{"compound": "Rb2NiMnSe4", "space_group": "Fddd", "method": "r2SCAN+rVV10", "E_above_hull [meV/atom]": 65, "cohesive energy per atom [eV atom⁻¹]": 3.48, "N(EF) [per eV per atom]": 0.37, "bare linear specific-heat coefficient γb [mJ/(mol K²)]": 7.04, "volumetric mass density [g/cm^3]": 4.40}
{"compound": "CoIr2", "space_group": "I4/mmm", "method": "r2SCAN meta-GGA", "E_above_hull [meV/atom]": 49, "cohesive energy per atom [eV atom⁻¹]": 6.28, "N(EF) [per eV per atom]": 0.98, "bare linear specific-heat coefficient γb [mJ/(mol K²)]": 6.93, "volumetric mass density [g/cm^3]": 18.59, "ΔHf (incl. SOC) [eV atom⁻¹]": 0.040}
{"compound": "magnesium hexafluorotitanate (MgTiF6)", "space_group": "R-3", "method": "r2SCAN meta-GGA", "vibrational entropy at 50 K [J/(mol K)]": 11.2, "vibrational entropy at 100 K [J/(mol K)]": 44.8, "vibrational entropy at 200 K [J/(mol K)]": 116.8, "vibrational entropy at 298 K [J/(mol K)]": 175.2, "vibrational entropy at 600 K [J/(mol K)]": 298.4, "vibrational entropy at 1000 K [J/(mol K)]": 396.0}
{"compound": "Ag2Al3", "space_group": "Immm", "method": "r2SCAN meta-GGA", "E_above_hull [meV/atom]": 25, "cohesive energy per atom [eV atom⁻¹]": 3.31, "N(EF) [per eV per atom]": 0.33, "bare linear specific-heat coefficient γb [mJ/(mol K²)]": 3.85, "volumetric mass density [g/cm^3]": 6.03}
{"compound": "HfPt4Al3", "space_group": "R-3m", "method": "r2SCAN meta-GGA", "E_above_hull [meV/atom]": 107, "cohesive energy per atom [eV atom⁻¹]": 6.05, "N(EF) [per eV per atom]": 0.31, "bare linear specific-heat coefficient γb [mJ/(mol K²)]": 5.84, "volumetric mass density [g/cm^3]": 13.82, "ΔHf (incl. SOC) [eV atom⁻¹]": -1.042}
{"compound": "monoclinic gallium oxide (Ga2O3)", "method": "r2SCAN, harmonic, at constant volume", "constant-volume heat capacity at 298 K (r2SCAN, harmonic approximation) [J/(mol K)]": 91.0, "lab value": "heat capacity = 22 cal/(mol K) (β, 298 K)"}
{"compound": "Na2NiO2", "space_group": "R-3m", "method": "PBEsol+DMFT", "Sommerfeld coefficient γ [mJ/(mol K²)]": 17.230}
{"compound": "Zr2Co2In", "space_group": "P4/mbm", "method": "r2SCAN meta-GGA", "constant-volume heat capacity (Cv, 50 K) [J/(mol K)]": 35.5, "constant-volume heat capacity (Cv, 100 K) [J/(mol K)]": 83.0, "constant-volume heat capacity (Cv, 200 K) [J/(mol K)]": 111.5, "constant-volume heat capacity (Cv, 298 K) [J/(mol K)]": 118.5, "constant-volume heat capacity (Cv, 600 K) [J/(mol K)]": 123.0, "constant-volume heat capacity (Cv, 1000 K) [J/(mol K)]": 124.0}
{"compound": "ScNiRhAu", "space_group": "Pmmm", "method": "r2SCAN meta-GGA", "E_above_hull [meV/atom]": 23, "cohesive energy per atom [eV atom⁻¹]": 4.99, "N(EF) [per eV per atom]": 0.75, "bare linear specific-heat coefficient γb [mJ/(mol K²)]": 7.08, "volumetric mass density [g/cm^3]": 11.24, "ΔHf (incl. SOC) [eV atom⁻¹]": -0.624}
{"compound": "BaZn13", "space_group": "Fm-3c", "method": "r2SCAN meta-GGA", "E_above_hull [meV/atom]": 0.0, "cohesive energy per atom [eV atom⁻¹]": 1.73, "N(EF) [per eV per atom]": 0.15, "bare linear specific-heat coefficient γb [mJ/(mol K²)]": 5.0, "volumetric mass density [g/cm^3]": 7.24}
{"compound": "CuGaGe13Si17", "space_group": "Pm", "method": "r2SCAN meta-GGA", "E_above_hull [meV/atom]": 73, "cohesive energy per atom [eV atom⁻¹]": 4.20, "N(EF) [per eV per atom]": 0.10, "bare linear specific-heat coefficient γb [mJ/(mol K²)]": 8.0, "volumetric mass density [g/cm^3]": 3.83}
{"compound": "LiCaGaN2", "space_group": "P21/c", "method": "r2SCAN meta-GGA", "constant-volume heat capacity (Cv, 50 K) [J/(mol K)]": 8.5, "constant-volume heat capacity (Cv, 100 K) [J/(mol K)]": 32.0, "constant-volume heat capacity (Cv, 200 K) [J/(mol K)]": 73.0, "constant-volume heat capacity (Cv, 298 K) [J/(mol K)]": 95.0, "constant-volume heat capacity (Cv, 600 K) [J/(mol K)]": 116.0, "constant-volume heat capacity (Cv, 1000 K) [J/(mol K)]": 121.5}
{"compound": "Be2GaPN4", "space_group": "I-42m", "method": "r2SCAN, harmonic, at constant volume", "constant-volume heat capacity at 298 K (r2SCAN, harmonic approximation) [J/(mol K)]": 107.2}
{"compound": "Chevrel-phase PuMo6Se8", "method": "r2SCAN meta-GGA", "E_above_hull [meV/atom]": 0.0, "cohesive energy per atom [eV atom⁻¹]": 4.64, "N(EF) [per eV per atom]": 0.49, "bare linear specific-heat coefficient γb [mJ/(mol K²)]": 17.4, "volumetric mass density [g/cm^3]": 7.71, "ΔHf (incl. SOC) [eV atom⁻¹]": -0.814}
{"compound": "RuZrWN2", "space_group": "R3m", "method": "PBEsol+DMFT", "Sommerfeld coefficient γ [mJ/(mol K²)]": 7.085}
{"compound": "Pt2NiSi4", "space_group": "R-3m", "method": "PBEsol+DMFT", "Sommerfeld coefficient γ [mJ/(mol K²)]": 5.810}
{"compound": "HfNi9Zn2", "space_group": "P4/mmm", "method": "r2SCAN meta-GGA", "E_above_hull [meV/atom]": 22, "cohesive energy per atom [eV atom⁻¹]": 4.49, "N(EF) [per eV per atom]": 0.60, "bare linear specific-heat coefficient γb [mJ/(mol K²)]": 16.9, "volumetric mass density [g/cm^3]": 10.03, "ΔHf (incl. SOC) [eV atom⁻¹]": -0.231}
{"compound": "lithium monophosphide (LiP)", "space_group": "P21/c", "method": "r2SCAN meta-GGA", "constant-volume heat capacity (Cv, 50 K) [J/(mol K)]": 5.8, "constant-volume heat capacity (Cv, 100 K) [J/(mol K)]": 19.6, "constant-volume heat capacity (Cv, 200 K) [J/(mol K)]": 36.6, "constant-volume heat capacity (Cv, 298 K) [J/(mol K)]": 43.0, "constant-volume heat capacity (Cv, 600 K) [J/(mol K)]": 48.0, "constant-volume heat capacity (Cv, 1000 K) [J/(mol K)]": 49.2}
{"compound": "Zn2SbTi3O8", "space_group": "R-3m", "system": "on the lattice of Zn2SbNi3O8", "method": "PBEsol+DMFT", "Sommerfeld coefficient γ [mJ/(mol K²)]": 25.69}
{"compound": "Mg2ZnSb2", "space_group": "P3m1", "method": "r2SCAN meta-GGA", "constant-volume heat capacity (Cv, 50 K) [J/(mol K)]": 51.5, "constant-volume heat capacity (Cv, 100 K) [J/(mol K)]": 90.0, "constant-volume heat capacity (Cv, 200 K) [J/(mol K)]": 113.5, "constant-volume heat capacity (Cv, 298 K) [J/(mol K)]": 119.5, "constant-volume heat capacity (Cv, 600 K) [J/(mol K)]": 123.5, "constant-volume heat capacity (Cv, 1000 K) [J/(mol K)]": 124.0}
{"compound": "CuIr2O6", "space_group": "P321", "method": "r2SCAN+U", "E_above_hull [meV/atom]": 71, "N(EF) [per eV per atom]": 0.58, "bare linear specific-heat coefficient γb [mJ/(mol K²)]": 12.33, "volumetric mass density [g/cm^3]": 9.93, "ΔHf (incl. SOC) [eV atom⁻¹]": -0.855}
{"compound": "Hf5CoSn3", "space_group": "P63/mcm", "method": "r2SCAN+DMFT at 600 K with a fixed double counting", "magnetic-ion share of the DMFT DOS at the gap edge where that share is smaller (0 if gapless or if a wide band sets the gap) [%]": 0.00, "electronic heat capacity coefficient by DMFT [mJ/(mol K²)]": 19.62}
{"compound": "Mg6AgAu", "space_group": "P-6m2", "method": "r2SCAN meta-GGA", "E_above_hull [meV/atom]": 44, "cohesive energy per atom [eV atom⁻¹]": 2.31, "N(EF) [per eV per atom]": 0.29, "bare linear specific-heat coefficient γb [mJ/(mol K²)]": 5.52, "volumetric mass density [g/cm^3]": 4.84, "ΔHf (incl. SOC) [eV atom⁻¹]": -0.244}
{"compound": "Mg2MnRhAs2", "space_group": "Ibam", "method": "r2SCAN meta-GGA", "E_above_hull [meV/atom]": 74, "cohesive energy per atom [eV atom⁻¹]": 3.56, "N(EF) [per eV per atom]": 0.51, "bare linear specific-heat coefficient γb [mJ/(mol K²)]": 7.26, "volumetric mass density [g/cm^3]": 5.79}
{"compound": "Au3SiBi", "space_group": "Imma", "method": "r2SCAN meta-GGA", "E_above_hull [meV/atom]": 43, "cohesive energy per atom [eV atom⁻¹]": 3.41, "N(EF) [per eV per atom]": 0.27, "bare linear specific-heat coefficient γb [mJ/(mol K²)]": 3.25, "volumetric mass density [g/cm^3]": 13.08, "ΔHf (incl. SOC) [eV atom⁻¹]": 0.035}
{"compound": "magnesium antimonate (MgSb2O6)", "space_group": "P42/mnm", "system": "element: O", "method": "harmonic phonons in HSE06 (as a correction to r2SCAN's)", "first phononic band gap edge ratio ω_top/ω_bottom from HSE06 (1 when there is no gap)": 1.06, "zero-point vibrational energy calculated with HSE06 [meV/atom]": 78.4, "phonon entropy at 298 K calculated with the HSE06 hybrid functional [J/(mol K)]": 136.8, "isochoric phonon heat capacity at 298 K (harmonic, HSE06 hybrid functional) [J/(mol K)]": 158.4, "O-projected mean phonon frequency ⟨ω⟩ from HSE06 [cm^-1]": 494, "average O force constant calculated with the HSE06 hybrid functional [N/m]": 265, "lab value": "standard entropy = 139.3 J/(mol K) (bystromite (tetragonal), powder, 298 K, relaxation calorimetry)"}
{"compound": "ZnMnCr4Te8", "space_group": "F-43m", "method": "r2SCAN+rVV10", "constant-volume heat capacity (Cv, 50 K) [J/(mol K)]": 126, "constant-volume heat capacity (Cv, 100 K) [J/(mol K)]": 242, "constant-volume heat capacity (Cv, 200 K) [J/(mol K)]": 315, "constant-volume heat capacity (Cv, 298 K) [J/(mol K)]": 333, "constant-volume heat capacity (Cv, 600 K) [J/(mol K)]": 344, "constant-volume heat capacity (Cv, 1000 K) [J/(mol K)]": 347}
{"compound": "ScPd2ZnAl2", "space_group": "P-3m1", "method": "r2SCAN meta-GGA", "E_above_hull [meV/atom]": 94, "cohesive energy per atom [eV atom⁻¹]": 4.18, "N(EF) [per eV per atom]": 0.42, "bare linear specific-heat coefficient γb [mJ/(mol K²)]": 5.88, "volumetric mass density [g/cm^3]": 6.54}
{"compound": "HfZr2Pd4Sb4", "space_group": "Pm", "method": "r2SCAN meta-GGA", "E_above_hull [meV/atom]": 86, "cohesive energy per atom [eV atom⁻¹]": 4.75, "N(EF) [per eV per atom]": 0.18, "bare linear specific-heat coefficient γb [mJ/(mol K²)]": 4.7, "volumetric mass density [g/cm^3]": 9.19, "ΔHf (incl. SOC) [eV atom⁻¹]": -0.715}
{"compound": "MgCd2RuO6", "space_group": "P21/c", "method": "r2SCAN meta-GGA", "E_above_hull [meV/atom]": 42, "cohesive energy per atom [eV atom⁻¹]": 4.19, "N(EF) [per eV per atom]": 0.38, "bare linear specific-heat coefficient γb [mJ/(mol K²)]": 8.9, "volumetric mass density [g/cm^3]": 6.62}
{"compound": "Ca2Pd4InSn", "space_group": "P-3m1", "method": "r2SCAN meta-GGA", "E_above_hull [meV/atom]": 27, "cohesive energy per atom [eV atom⁻¹]": 4.01, "N(EF) [per eV per atom]": 0.45, "bare linear specific-heat coefficient γb [mJ/(mol K²)]": 8.48, "volumetric mass density [g/cm^3]": 7.42, "ΔHf (incl. SOC) [eV atom⁻¹]": -0.732}
{"compound": "Ni2In3 crystal", "method": "r2SCAN meta-GGA", "relative volume of formation [%]": -11.9, "formation energy [kJ/mol]": -107.5, "energy above the convex hull of competing phases [kJ/mol]": -10.0}